First-principles data

| Compound | Symmetry | Case | Theory | Remark | Result | expt. |
|---|---|---|---|---|---|---|
| ilmenite-type LiNbO3 | R-3 | +1% biaxial strain in the (11-20) plane | HSE06 | - | c-axis length 14.43 Å; calculated density 4.345 g/cm3; average nearest-neighbor distance 1.927 Å; shortest center-to-vertex distance in the O coordination polyhedron 1.871 Å; maximum first-shell bond length around oxygen 2.305 Å; (11-20) out-of-plane strain -0.594 % | unstrained LiNbO3 (R-3): a = 5.212, c = 14.356 Å (powder, Powder X-ray Rietveld refinement); unstrained LiNbO3 (R3c): density = 4.64 g/cm³ (298 K) |
| C4H3AgN2O | P21/c | - | r2SCAN+rVV10 | - | K/G 2.49; longitudinal wave velocity 4.10 km/s; transverse sound velocity 2.10 km/s; average elastic wave velocity vm 2.35 km/s; Debye temperature 327 K; κL,min 1.0 W/m-K | - |
| CsK4ReO6 | C2/m | - | r2SCAN | - | n-type DOS effective mass 2.3 m_e; effective DOS Nc (T = 300 K) 8.9e+19 cm⁻³; energy offset of the second conduction band from the first 0.26 eV; hole effective mass 5.4 m_e; hole density-of-states effective mass 14 m_e; hole effective density of states (Nv) at 300 K 1.4e+21 cm⁻³ | - |
| MgAg2ZrSe4 | I-4 | (001) in-plane biaxial strain of +2.4% | HSE06 | - | lattice parameter a 6.243 Å; c-axis length 11.50 Å; calculated density 4.796 g/cm3; average nearest-neighbor distance 2.590 Å; shortest center-to-vertex distance in the Zr coordination polyhedron 2.543 Å; maximum first-shell bond length around zirconium 2.543 Å | - |
| Fe7Co | Pmmm | - | r2SCAN | - | unscreened Drude plasma energy 6.26 eV; lowest principal unscreened plasma frequency 5.95 eV; lowest plasmon energy 7.05 eV; LSPR quality factor −ε′/ε″ (λ = 633 nm) 0.07; solar absorptance at zero transmittance 39 %; light transmittance τv of a 10 nm layer 25 % | - |
| amorphous SnO2–In2O3–SiO2–Ga2O3 (65.5 mol% SnO2, 11.7 mol% In2O3, 17.5 mol% SiO2, 5.3 mol% Ga2O3) | - | - | r2SCAN with HSE06's shift | a learned potential made the glass | calculated optical band gap Eg from the Tauc plot 2.61 eV; refractive index (633 nm) 1.982 | - |
| monoclinic aluminum niobate | - | (010)-oriented surface, terminated by AlNbO4 over AlNbO4, from the bulk band edges | HSE06 | - | surface electron affinity 3.0 eV | - |
| emplectite BiCuS2(001) covered by cubic YPd3(100) | - | - | r2SCAN+rVV10 | this method failed a lab check: work of separation | work of separation (WoS) 1.90 J m⁻² | - |